NaScO2 in P63/mmc by G0W0@r2SCAN → calculated G0W0 band gap 6.78 eV
TaFrB₂O₆ in Pmn2₁, no. 31 by r2SCAN → average volume per atom 15 Å3/atom
Sn₂Mg₃S₂ in R-3m, no. 166 by PBEsol → min. optical phonon freq. at Γ (imag. as negative) -72.64 cm^-1
YLaTe₆ in Amm2, no. 38, atomically thin sheet, 2-layer-thick film by LDA (remark: doubtful) → cleavage energy Ecl 0.1 J/m²
SnTa₂ in Pnma, no. 62 by r2SCAN → magnetic moment per atom 0.0 Bohr magnetons per atom
Ti₄MnN₅ in I4/mmm, no. 139, ion: Cu, by: interstitial by the learned potential PET-OMat (on structures that it relaxed and DFT didn't) → Em (Cu_i, lowest-barrier path, MLIP) 1.25 eV
GaN: GaN with 2 Mg added, and 2 Ga and 1 N removed, in charge state −1, structure ea1c60 by PBEsol → relative energy (starting structure = 0) -0.90 eV
cubic sodium antimonide by PBEsol → harmonic mean of the directional hole effective masses 0.153 m₀, G_Hill 11.87 GPa, aggregate Young's modulus Y (VRH) 30.35 GPa, elastic tensor component C11 27.08 GPa, elastic tensor component C12 20.80 GPa
Ni2MnIn3Cl9 in Cmmm by r2SCAN+U+rVV10 → average volume per atom 23 Å3/atom
SnCo₃MnV in P3m1, no. 156 by PBEsol → phonon contribution to the resistivity at room temperature along the best-conducting axis 31.97 μΩ cm, average current spin polarisation with electron–phonon scattering alone 100 %, magnitude of the mean phonon-limited current spin polarization 100 %, maximum spin polarization of the phonon-limited current over all directions 100 %
ScAs in Fm-3m, on the lattice of ScS by r2SCAN → calculated E_gap 0.0 eV
cadmium orthoborate (Cd₃(BO₃)₂) in R-3c, no. 167 by r2SCAN+rVV10 → average effective mass of the heavier carrier 6.22 m₀, heavier-to-lighter carrier mean effective mass ratio 17.92
hexagonal zinc(II) sulfide by PBEsol → elastic tensor component C33 150.6 GPa, elastic tensor component C44 28.33 GPa, Hill-averaged Poisson ratio 0.313, longitudinal sound velocity vl (polycrystalline) 5.430 km s⁻¹, aggregate shear-wave velocity VS 2.833 km s⁻¹, θD from the mean sound velocity 352.6 K; vs experiment: C33 = 140 GPa (single crystal, ultrasonic), C44 = 29 GPa (single crystal, ultrasonic), Poisson's ratio = 0.31 (single crystal); ZnS (F-43m): transverse speed of sound = 2.78 km/s (from the shear modulus and density); ZnS (sphalerite, F-43m): longitudinal speed of sound = 5.38 km/s (isotropic polycrystal average), Debye temperature = 341 K (0 K)
Ti₂HfN₃ in I4/mmm, no. 139 by r2SCAN → min. optical phonon freq. at Γ (imag. as negative) 162.5 cm^-1
Na2CO3 in C2/m, +3.6% biaxial strain in the (100) plane by PBE → calculated minimum direct band gap 3.676 eV
AcOBr in P4/nmm by r2SCAN, of the electrons alone, at long wavelengths → linear birefringence 0.031, refractive index n 2.031
alpha-sodium monouranate by HSE06 → calculated E_gap 3.8 eV
Sn₂LaO₃I in Pmma, no. 51 by r2SCAN+rVV10 → calculated minimum direct band gap 2.25 eV
Al₂BAs₃ in P3m1, no. 156 by PET-MAD-S 1.6 (machine-learned potential) → lattice thermal conductivity at room temperature, averaged over x, y and z 47.94 W/(m·K), lattice contribution to the thermal conductivity normal to the c axis at room temperature 49.10 W/(m·K), κph ∥ c at room temperature 45.61 W/(m·K), isotopically pure lattice thermal conductivity κ_pure at room temperature, averaged over x, y and z 48.19 W/(m·K)
RhBa₂Ge in Amm2, no. 38 by anisotropic Eliashberg theory in PBEsol → Tc (aniso. Eliashberg) 2.3 K
potassium tetrachloroborate (KBCl₄) in Pnma, no. 62, gap: G0W0 by the Bethe-Salpeter equation (on r2SCAN's bands, from G0W0's gap) → calculated excitation energy of the lowest bright exciton (using the G0W0 quasiparticle gap) 8.13 eV
wurtzite CdTe in P63mc by HSE06@PBE → calculated E_gap 1.5 eV; vs experiment: CdTe (wurtzite, P63mc): band gap = 1.53 eV (nanostructure, micro-photoluminescence)
rock-salt potassium iodide by PBE → calculated E_gap 3.9 eV; vs experiment: band gap = 6.3 eV (rocksalt, 80 K, direct, Γ15(3/2)-Γ1 interband threshold, optical absorption)
ThSe2 in P21/m by r2SCAN → static dielectric constant ε0 34
MoLuN₃ in Pna2₁, no. 33 by r2SCAN+rVV10 → D_calc 8.93 g cm⁻³, energy relative to competing phases 50 meV per atom, atomization energy per atom 6.11 eV/atom
Zn₄MgO₅ in C2/m, no. 12, under biaxial strain of -1.5% in the (001) plane by r2SCAN (remark: without LO-TO splitting) → highest optical phonon frequency at Γ 535 cm^-1
Ge₂Sb₂S₅, atomically thin sheet, 180°-twisted bilayer with S directly above non-interfacial S by r2SCAN+rVV10 → bilayer E_bind per unit area 0.296 J/m²
KNi2S3 in R-3m by r2SCAN+rVV10 → calculated E_gap 0.7 eV
TaYS₄ in P2/c, no. 13 by LDA → formation enthalpy -1.5 eV/atom
Yb₄CeO₅ in I4/m, no. 87 by r2SCAN+U → D_calc 10.74 g cm⁻³, energy relative to competing phases 23 meV per atom, density of states at the Fermi energy 0.24 per eV per atom
Ag2TeI6 in P-31m by r2SCAN+D4 → D_calc 5.55 g cm⁻³, energy relative to competing phases 3 meV per atom
SnGe in P6₃mc, no. 186 by PET-OMAD-S (machine-learned potential) → elastic tensor component C44 21.59 GPa, Hill-averaged Poisson ratio 0.285, longitudinal sound velocity vl (polycrystalline) 3.804 km s⁻¹, aggregate shear-wave velocity VS 2.086 km s⁻¹, θD from the mean sound velocity 226.7 K